DFT results

Within r²SCAN, ScMgPd in P-62m is found to have a hull distance of 11 meV per atom, a cohesive energy of 3.89 eV per atom, a total DOS at the Fermi energy of 0.83 per eV per atom, an unenhanced Sommerfeld coefficient γ of 5.91 mJ/(mol K²) and a calculated density of 5.07 g/cm³. Th2Tl in I4/mcm, No. 140 was studied in r²SCAN, where its hull distance equals 3 meV per atom, its cohesive energy equals 4.82 eV per atom, its total DOS at the Fermi energy equals 0.84 per eV per atom, its unenhanced Sommerfeld coefficient γ equals 5.91 mJ/(mol K²), its calculated density equals 11.84 g/cm³ and its ΔEf with SOC equals -0.222 eV per atom. Within r²SCAN, Ti12IrIn3 in P4/mmm, No. 123 is found to have a hull distance of 34 meV per atom, a cohesive energy of 4.68 eV per atom, a total DOS at the Fermi energy of 0.76 per eV per atom, an unenhanced Sommerfeld coefficient γ of 28.8 mJ/(mol K²), a calculated density of 6.43 g/cm³ and a ΔEf with SOC of -0.271 eV per atom. Ba4Au3Ga in Pmm2, No. 25 was studied in r²SCAN, where its hull distance equals 39 meV per atom, its cohesive energy equals 3.33 eV per atom, its total DOS at the Fermi energy equals 0.60 per eV per atom, its unenhanced Sommerfeld coefficient γ equals 11.44 mJ/(mol K²), its calculated density equals 7.35 g/cm³ and its ΔEf with SOC equals -0.674 eV per atom. Within r2SCAN+rVV10, Cu2ScSb2O4Se2 in I4/mmm is found to have a hull distance of 14 meV per atom, a cohesive energy of 4.68 eV per atom, a total DOS at the Fermi energy of 0.17 per eV per atom, an unenhanced Sommerfeld coefficient γ of 4.5 mJ/(mol K²), a calculated density of 6.42 g/cm³ and a ΔEf with SOC of -1.506 eV per atom. Within r²SCAN, CrPd9Al2 in P4/mmm, No. 123 is found to have a hull distance of 31 meV per atom, a cohesive energy of 4.42 eV per atom, a total DOS at the Fermi energy of 0.75 per eV per atom, an unenhanced Sommerfeld coefficient γ of 21.2 mJ/(mol K²) and a calculated density of 10.09 g/cm³. Measurements on LaRhGe3 (I4mm) find a Sommerfeld coefficient of 4.92 mJ/(mol K²) (by heat capacity, on a single crystal). LaRhGe3 in I4mm, No. 107 was studied in r²SCAN, where its hull distance equals 0.0 meV per atom, its cohesive energy equals 5.00 eV per atom, its total DOS at the Fermi energy equals 0.31 per eV per atom, its unenhanced Sommerfeld coefficient γ equals 3.65 mJ/(mol K²) and its calculated density equals 7.69 g/cm³. Nb2RuPt6 in C2/m, No. 12 was studied in r²SCAN, where its hull distance equals 71 meV per atom, its cohesive energy equals 6.49 eV per atom, its total DOS at the Fermi energy equals 0.57 per eV per atom, its unenhanced Sommerfeld coefficient γ equals 11.97 mJ/(mol K²), its calculated density equals 17.38 g/cm³ and its ΔEf with SOC equals -0.557 eV per atom. ordered Sc2Te2.5Se0.5 in C2/m, No. 12 was studied in r2SCAN+rVV10, where its hull distance equals 90 meV per atom, its cohesive energy equals 4.65 eV per atom, its total DOS at the Fermi energy equals 0.17 per eV per atom, its unenhanced Sommerfeld coefficient γ equals 2.00 mJ/(mol K²), its calculated density equals 5.23 g/cm³ and its ΔEf with SOC equals -1.436 eV per atom. Within r²SCAN, Ca2SbO2Se2 in C2/m, No. 12 is found to have a hull distance of 131 meV per atom, a cohesive energy of 4.41 eV per atom, a total DOS at the Fermi energy of 0.20 per eV per atom, an unenhanced Sommerfeld coefficient γ of 3.29 mJ/(mol K²), a calculated density of 4.63 g/cm³ and a ΔEf with SOC of -1.911 eV per atom. Within r²SCAN, Mg2Ti5C3 in R-3m, No. 166 is found to have a hull distance of 32 meV per atom, a cohesive energy of 5.61 eV per atom, a total DOS at the Fermi energy of 0.48 per eV per atom, an unenhanced Sommerfeld coefficient γ of 11.3 mJ/(mol K²) and a calculated density of 3.73 g/cm³. Within r²SCAN, LaWN3 in P4mm, No. 99 is found to have a hull distance of 18 meV per atom, a cohesive energy of 6.45 eV per atom, a total DOS at the Fermi energy of 0.06 per eV per atom, an unenhanced Sommerfeld coefficient γ of 0.70 mJ/(mol K²), a calculated density of 9.01 g/cm³ and a ΔEf with SOC of -1.191 eV per atom. Within r²SCAN, CaMgIn in P6_3/mmc, No. 194 is found to have a hull distance of 17 meV per atom, a cohesive energy of 2.47 eV per atom, a total DOS at the Fermi energy of 0.41 per eV per atom, an unenhanced Sommerfeld coefficient γ of 2.88 mJ/(mol K²) and a calculated density of 3.69 g/cm³. Within r²SCAN, Pd12PtSb3 in P4/mmm, No. 123 is found to have a hull distance of 34 meV per atom, a cohesive energy of 4.21 eV per atom, a total DOS at the Fermi energy of 0.30 per eV per atom, an unenhanced Sommerfeld coefficient γ of 11.4 mJ/(mol K²), a calculated density of 11.97 g/cm³ and a ΔEf with SOC of -0.296 eV per atom. Within r²SCAN, Ba4Ge5Si2 in P2/m is found to have a hull distance of 92 meV per atom, a cohesive energy of 3.86 eV per atom, a total DOS at the Fermi energy of 0.39 per eV per atom, an unenhanced Sommerfeld coefficient γ of 10.1 mJ/(mol K²) and a calculated density of 5.17 g/cm³. Within r²SCAN, Hf2CuZn3 in Fmmm, No. 69 is found to have a hull distance of 43 meV per atom, a cohesive energy of 3.73 eV per atom, a total DOS at the Fermi energy of 0.66 per eV per atom, an unenhanced Sommerfeld coefficient γ of 9.36 mJ/(mol K²), a calculated density of 10.58 g/cm³ and a ΔEf with SOC of -0.228 eV per atom. Rb2NaZnAs2 in Ibam, No. 72 was studied in r2SCAN+rVV10, where its hull distance equals 76 meV per atom, its cohesive energy equals 2.25 eV per atom, its total DOS at the Fermi energy equals 0.47 per eV per atom, its unenhanced Sommerfeld coefficient γ equals 6.60 mJ/(mol K²) and its calculated density equals 3.96 g/cm³. Ag2SbTeSe4 in C2/c, No. 15 was studied in r²SCAN, where its hull distance equals 62 meV per atom, its cohesive energy equals 2.68 eV per atom, its total DOS at the Fermi energy equals 0.36 per eV per atom, its unenhanced Sommerfeld coefficient γ equals 6.80 mJ/(mol K²), its calculated density equals 6.68 g/cm³ and its ΔEf with SOC equals -0.088 eV per atom. Within r²SCAN, BaPtAg2In4 in R-3m, No. 166 is found to have a hull distance of 118 meV per atom, a cohesive energy of 3.25 eV per atom, a total DOS at the Fermi energy of 0.38 per eV per atom, an unenhanced Sommerfeld coefficient γ of 7.12 mJ/(mol K²), a calculated density of 8.48 g/cm³ and a ΔEf with SOC of -0.357 eV per atom. Within r²SCAN, TiRuGe in Ima2, No. 46 is found to have a hull distance of 7 meV per atom, a cohesive energy of 5.68 eV per atom, a total DOS at the Fermi energy of 0.30 per eV per atom, an unenhanced Sommerfeld coefficient γ of 2.13 mJ/(mol K²) and a calculated density of 8.28 g/cm³. Within r²SCAN, MgCu6Al2 in C2/c, No. 15 is found to have a hull distance of 76 meV per atom, a cohesive energy of 3.72 eV per atom, a total DOS at the Fermi energy of 0.25 per eV per atom, an unenhanced Sommerfeld coefficient γ of 5.40 mJ/(mol K²) and a calculated density of 6.60 g/cm³. Within r²SCAN, Sc3SbP in Pmmn, No. 59 is found to have a hull distance of 62 meV per atom, a cohesive energy of 4.78 eV per atom, a total DOS at the Fermi energy of 0.55 per eV per atom, an unenhanced Sommerfeld coefficient γ of 6.55 mJ/(mol K²), a calculated density of 4.37 g/cm³ and a ΔEf with SOC of -1.180 eV per atom. Sc6FeAg2 in Amm2, No. 38 was studied in r²SCAN, where its hull distance equals 78 meV per atom, its cohesive energy equals 3.92 eV per atom, its total DOS at the Fermi energy equals 0.95 per eV per atom, its unenhanced Sommerfeld coefficient γ equals 20.07 mJ/(mol K²) and its calculated density equals 4.71 g/cm³. Within r²SCAN, Ti3TaMo in C2/m, No. 12 is found to have a hull distance of 55 meV per atom, a cohesive energy of 5.55 eV per atom, a total DOS at the Fermi energy of 1.17 per eV per atom, an unenhanced Sommerfeld coefficient γ of 13.75 mJ/(mol K²), a calculated density of 8.26 g/cm³ and a ΔEf with SOC of -0.027 eV per atom. Ca2Ni7InP3 in I-4m2, No. 119 was studied in r²SCAN, where its hull distance equals 10 meV per atom, its cohesive energy equals 4.45 eV per atom, its total DOS at the Fermi energy equals 0.53 per eV per atom, its unenhanced Sommerfeld coefficient γ equals 16.4 mJ/(mol K²) and its calculated density equals 6.28 g/cm³. Ag4Au7Ge in P-1, No. 2 was studied in r²SCAN, where its hull distance equals 68 meV per atom, its cohesive energy equals 3.27 eV per atom, its total DOS at the Fermi energy equals 0.29 per eV per atom, its unenhanced Sommerfeld coefficient γ equals 8.2 mJ/(mol K²), its calculated density equals 14.42 g/cm³ and its ΔEf with SOC equals 0.007 eV per atom. Within r²SCAN, HfMoSn in I4mm, No. 107 is found to have a hull distance of 80 meV per atom, a cohesive energy of 5.27 eV per atom, a total DOS at the Fermi energy of 0.13 per eV per atom, an unenhanced Sommerfeld coefficient γ of 0.93 mJ/(mol K²), a calculated density of 11.34 g/cm³ and a ΔEf with SOC of -0.186 eV per atom. Within r²SCAN, MnFe4Ru in F-43m, No. 216 is found to have a hull distance of 151 meV per atom, a cohesive energy of 4.59 eV per atom, a total DOS at the Fermi energy of 0.75 per eV per atom, an unenhanced Sommerfeld coefficient γ of 10.62 mJ/(mol K²) and a calculated density of 8.26 g/cm³. Sc4Ru2ZnGa in R-3m, No. 166 was studied in r²SCAN, where its hull distance equals 53 meV per atom, its cohesive energy equals 4.71 eV per atom, its total DOS at the Fermi energy equals 0.55 per eV per atom, its unenhanced Sommerfeld coefficient γ equals 10.32 mJ/(mol K²) and its calculated density equals 6.21 g/cm³. Within r²SCAN, Ni2IrPt in P4/mmm, No. 123 is found to have a hull distance of 36 meV per atom, a cohesive energy of 5.57 eV per atom, a total DOS at the Fermi energy of 0.76 per eV per atom, an unenhanced Sommerfeld coefficient γ of 7.20 mJ/(mol K²), a calculated density of 16.39 g/cm³ and a ΔEf with SOC of -0.045 eV per atom. Within r²SCAN, Nb3Ni20B6 in Fm-3m is found to have a hull distance of 0.0 meV per atom, a cohesive energy of 5.51 eV per atom, a total DOS at the Fermi energy of 0.67 per eV per atom, an unenhanced Sommerfeld coefficient γ of 45.8 mJ/(mol K²) and a calculated density of 8.70 g/cm³. Within r2SCAN+rVV10, BiInS2 in C2/c, No. 15 is found to have a hull distance of 43 meV per atom, a cohesive energy of 3.38 eV per atom, a total DOS at the Fermi energy of 0.14 per eV per atom, an unenhanced Sommerfeld coefficient γ of 1.28 mJ/(mol K²), a calculated density of 6.45 g/cm³ and a ΔEf with SOC of -0.524 eV per atom.